{"compound": "cubic perovskite AgNbO3", "method": "HSE", "E_form [eV/atom]": -1.92}
{"compound": "SrCo2Ge2", "space_group": "I4/mmm", "method": "r²SCAN", "maximum atomic magnetic moment μ_max [Bohr magnetons]": 1.33, "μ_0M_s [T]": 0.00, "absolute DOS spin polarization at EF [%]": 0.0, "energy advantage of parallel spin alignment over the best alternative arrangement [meV per magnetic atom]": -31}
{"compound": "BaCuSeF", "space_group": "P4/nmm", "method": "HSE", "calculated band gap [eV]": 2.61, "lab value": "band gap = 3.0 eV (298 K, bulk sample, undoped)"}
{"compound": "BiU2O2", "space_group": "I4/mmm", "method": "r²SCAN", "E_form [eV/atom]": -2.43}
{"compound": "Ga6P5As", "space_group": "P3m1", "system": "+6.75% shear strain between [0001] and [1-100]", "method": "GGA-PBEsol", "remark": "doubtful", "low-frequency dielectric constant": 12.9}
{"compound": "CoPt2Si6", "space_group": "Immm", "method": "GGA-PBEsol", "DOS near EF (about ±0.4 eV) [states/eV per atom]": 0.178}
{"compound": "Er3CuSiS7", "space_group": "P63", "method": "r2SCAN+rVV10", "hydrostatic piezoelectric charge coefficient [pC/N]": 7.3, "minimum principal converse piezoelectric coefficient d with the field along the polar axis [pC/N]": -12.2, "maximum shear-mode piezoelectric charge coefficient [pC/N]": 35.1, "maximum thickness-shear electromechanical coupling coefficient k² [%]": 17.0}
{"compound": "cubic AlSb", "system": "+1.5% uniaxial strain along [001]", "method": "PBEsol+SOC", "V/N [Å^3/atom]": 29.5, "lab value": "unstrained AlSb (F-43m): volume = 28.86 Å³/atom (diffraction)"}
{"compound": "NiAgCu2", "space_group": "P4/mmm", "method": "GGA-PBEsol", "C13 [GPa]": 151.8, "C33 [GPa]": 195.1, "C44 [GPa]": 89.49, "direction-averaged ωp [eV]": 5.926, "intraband plasma frequency ωp (E ∥ ab) [eV]": 5.793, "unscreened plasma frequency along c [eV]": 6.182}
{"compound": "LiW2BO8", "space_group": "P21", "method": "r²SCAN", "E_form [eV/atom]": -2.32}
{"compound": "B1 NaI", "method": "GGA-PBEsol", "Voigt-Reuss-Hill Poisson ratio ν_VRH": 0.273, "polycrystalline longitudinal elastic wave velocity vl [km s⁻¹]": 2.781, "speed of sound (shear waves, polycrystal) [km s⁻¹]": 1.553, "Debye characteristic temperature from elastic data [K]": 160.7, "lab value": "Poisson's ratio = 0.28, longitudinal speed of sound = 2.72 km/s (298 K), transverse speed of sound = 1.518 km/s (NaCl structure, polycrystal, derived from elastic constants and density, VRH average), Debye temperature = 164 K (cubic, single crystal)"}
{"compound": "B2 TiRu", "method": "GGA-PBEsol", "V/N [Å^3/atom]": 14.1, "lab value": "volume = 14.47 Å³/atom (diffraction)"}
{"compound": "GdCu2Si2", "space_group": "I4/mmm", "method": "r²SCAN", "E_form [eV/atom]": -0.61}
{"compound": "Mn2Rh4AlSi", "space_group": "P4/mmm", "method": "r²SCAN", "maximum atomic magnetic moment μ_max [Bohr magnetons]": 3.83, "μ_0M_s [T]": 1.00, "absolute DOS spin polarization at EF [%]": 53, "energy advantage of parallel spin alignment over the best alternative arrangement [meV per magnetic atom]": 104}
{"compound": "LaRuIn5", "space_group": "P4/mmm", "method": "r²SCAN", "E_form [eV/atom]": -0.43}
{"compound": "Sc6FeTe2", "space_group": "P-62m", "method": "r²SCAN", "calculated density [g/cc]": 4.86, "decomposition energy (negative if stable) [meV atom⁻¹]": -5, "atomisation energy per atom [eV/atom]": 4.36, "DOS at the Fermi level [per eV per atom]": 0.84}
{"compound": "InPS4", "space_group": "I-4", "method": "GGA-PBEsol", "V/N [Å^3/atom]": 23.8, "lab value": "volume = 23.87 Å³/atom (diffraction)"}
{"compound": "PdCdF6", "space_group": "R-3", "method": "GGA-PBEsol", "a-axis length [Å]": 5.111, "unit cell dimension c [Å]": 14.39, "calculated density [g/cc]": 5.093, "mean nearest-neighbor separation [Å]": 1.957, "lab value": "a = 5.08, c = 14.39 Å (LiSbF6 type), density = 5.16 g/cm³ (LiSbF6 type, X-ray)"}
{"compound": "RbAlSiTe4", "space_group": "P4/nbm", "method": "evGW0 from r2SCAN", "minimum direct band gap (evGW0) [eV]": 2.62}
{"compound": "Cr2O5", "space_group": "C2/c", "system": "element: Li", "method": "r2SCAN+U", "average binding energy Eb of Li in the voids of the host lattice [eV/atom]": 3.91, "average open-circuit voltage (OCV) for Li insertion [V]": 3.91, "ΔV/V0 on Li insertion [%]": 1.5, "moles of Li atoms taken up per mole of host formula units": 0.5, "ΔE vs. competing phases (Li-filled host) [meV atom⁻¹]": 81}
{"compound": "Li8SeO3", "space_group": "Pm-3m", "method": "GGA-PBE", "average ε∞": 3.467, "mean long-wavelength refractive index": 1.862, "birefringence (ne − no)": 0.000}
{"compound": "cubic diamond (C)", "system": "+1.6% biaxial strain in the (001) plane", "method": "GGA-PBEsol", "frequency of the lowest Γ-point optical mode (negative values denote imaginary frequencies) [cm^-1]": 1265, "average κL at 300 K [W/mK]": 2058, "lattice thermal conductivity κ⊥ (normal to c) at 300 K [W/mK]": 2057, "κph ∥ c at 300 K [W/mK]": 2062, "κl,avg (300 K, no isotope scattering) [W/mK]": 2882, "lab value": "unstrained C (diamond, Fd-3m): thermal conductivity = 2000 W/(m K) (type I), thermal conductivity = 2000 W/(m K), thermal conductivity = 2000 W/(m K) (293 K)"}
{"compound": "Fr2CeI4Br2", "space_group": "Imm2", "method": "HSE", "calculated smallest direct band-gap energy Eg,dir [eV]": 1.91}
{"compound": "β-Hf2O(PO4)2", "method": "HSE", "calculated smallest direct band-gap energy Eg,dir [eV]": 6.88, "calculated fundamental gap including spin–orbit effects [eV]": 6.71, "calculated density [g/cc]": 5.49, "decomposition energy (negative if stable) [meV atom⁻¹]": 8}
{"compound": "KNb2O4", "space_group": "Pmm2", "method": "r²SCAN", "calculated density [g/cc]": 4.71, "decomposition energy (negative if stable) [meV atom⁻¹]": 34, "atomisation energy per atom [eV/atom]": 6.17, "DOS at the Fermi level [per eV per atom]": 0.30}
{"compound": "Pb2MgSe3", "space_group": "Imm2", "method": "rev-vdW-DF2", "calculated band gap [eV]": 0.57}
{"compound": "NaOH", "space_group": "P21/c", "method": "r2SCAN+rVV10", "V/N [Å^3/atom]": 9.7, "lab value": "NaOH (P21/m): volume = 10.98 Å³/atom (diffraction)"}
{"compound": "VIrGe", "space_group": "Pnma", "method": "r²SCAN", "calculated density [g/cc]": 11.72, "atomisation energy per atom [eV/atom]": 5.70, "DOS at the Fermi level [per eV per atom]": 0.09}
{"compound": "PdTe2", "space_group": "P-3m1", "system": "at 0.5 GPa", "method": "GGA-PBEsol", "C13 [GPa]": 51.54, "C33 [GPa]": 87.14, "C44 [GPa]": 35.59, "Voigt-Reuss-Hill Poisson ratio ν_VRH": 0.307, "polycrystalline longitudinal elastic wave velocity vl [km s⁻¹]": 3.701, "speed of sound (shear waves, polycrystal) [km s⁻¹]": 1.951}
{"compound": "zinc-blende CdS", "space_group": "F-43m", "method": "GGA-PBEsol", "V/N [Å^3/atom]": 24.7, "lab value": "volume = 24.81 Å³/atom (diffraction)"}
{"compound": "Hf2ZrO6", "space_group": "P-3m1", "method": "r²SCAN", "calculated density [g/cc]": 9.25, "decomposition energy (negative if stable) [meV atom⁻¹]": 73, "atomisation energy per atom [eV/atom]": 7.65}
{"compound": "ZrCoGe", "space_group": "P4/nmm", "system": "no spin", "method": "r²SCAN", "calculated density [g/cc]": 7.91, "atomisation energy per atom [eV/atom]": 5.41, "DOS at the Fermi level [per eV per atom]": 0.85}